r2SCAN + SOC run on Zr4V3Mn5 (No. 38) finished: magnetization due to electron spin = 0.29 T
HSE06 + SOC run on BaTi4(PO4)6 (R-3), electrons (remark: The electrons are so heavy that they may hop rather than move in bands, which the calculation assumes) finished: (S²σ/τ)_max at T = 300 K = 2.8 ×10¹⁰ W/(m K² s), (S²σ/τ)_max at T = 600 K = 3.4 ×10¹⁰ W/(m K² s), (S²σ/τ)_max at T = 900 K = 3.5 ×10¹⁰ W/(m K² s)
r2SCAN run on A-site-ordered perovskite SmCu3Mn4O12 finished: D_calc = 6.55 g cm⁻³, formation energy with respect to competing phases = -4 meV per atom, DOS(EF) = 0.20 per eV per atom
r2SCAN+rVV10 run on CsGd2CuSe3S (No. 63) finished: VBM-referenced center of mass of the occupied Cu 3d partial DOS = -1.73 eV, 4p-projected electron count per Se site in the occupied bands = 4.8, VBM-referenced center of mass of the occupied Se 4p partial DOS = -2.45 eV, 3p-projected electron count per S site in the occupied bands = 4.9, VBM-referenced center of mass of the occupied S 3p partial DOS = -2.99 eV
r2SCAN run on NaCaIrH6 (No. 216) finished: max. polar LO freq. = 1822 1/cm
r2SCAN run on Ca5InGa2 (I4/mcm) finished: enthalpy of formation = -0.5 eV per atom
r2SCAN run on stillwellite-type BaBAsO5 finished: 5p-projected electron count per Ba site in the occupied bands = 5.9, VBM-referenced center of mass of the occupied Ba 5p partial DOS = -10.18 eV, 2p-projected electron count per B site in the occupied bands = 1.1, VBM-referenced center of mass of the occupied B 2p partial DOS = -5.93 eV, 4s-projected electron count per As site in the occupied bands = 0.5, VBM-referenced center of mass of the occupied As 4s partial DOS = -8.76 eV
HSE06 run on SrCdSbBr (No. 166) finished: calculated bandgap energy = 1.0 eV
PBEsol run on alpha-zinc diphosphide, (001) plane strained biaxially by +3% (remark: without LO-TO splitting) finished: highest Γ-point phonon frequency = 461 1/cm
r2SCAN run on RbZn4As3 (No. 123), absolute temperature 300 K finished: κL along a = 2.0 W/(m K), κL,b = 2.0 W/(m K), κph ∥ c = 0.55 W/(m K); vs experiment: RbZn4As3 (P4/mmm): thermal conductivity 1.67 W/(m K) (polycrystal, doped, 313 K, laser flash)
r2SCAN run on Ca3Si2As4 (No. 14) finished: ε∞ = 9.24, ε_ionic = 5.90, refractive index n = 3.04, refractive index anisotropy (Δn) = 0.206, sub-bandgap reflectance = 0.255, αe = 37.5 Å³ per formula unit
r2SCAN + SOC run on Ni2Rh3Ir2 (No. 2) finished: anisotropy constant K = 1.60 MJ/m³, magnetic anisotropy ΔE = 0.46 meV per magnetic atom, anisotropy field = 16 T, hardness parameter κ = 5.60, magnetization due to electron spin = 0.25 T
r2SCAN + SOC run on HoHO (holmium hydride oxide) (No. 216), holes in the valence band finished: Seebeck coefficient α for a doping density of 1e+18/cm³ at 900 K = 883 μV/K, Seebeck coefficient α for a doping density of 1e+19/cm³ at 900 K = 685 μV/K, Seebeck coefficient α for a doping density of 1e+20/cm³ at 900 K = 486 μV/K, Seebeck coefficient α for a doping density of 1e+21/cm³ at 900 K = 288 μV/K
HSE06 run on Mg4S3Te (No. 8) finished: calculated bandgap energy = 2.8 eV
PBEsol run on Zr2NiAg (No. 225) finished: enthalpy of formation = -0.1 eV per atom
r2SCAN run on Ti2TaRh3 (P4/mmm) finished: average interband dielectric loss factor ε″ over the 800–2500 nm band = 38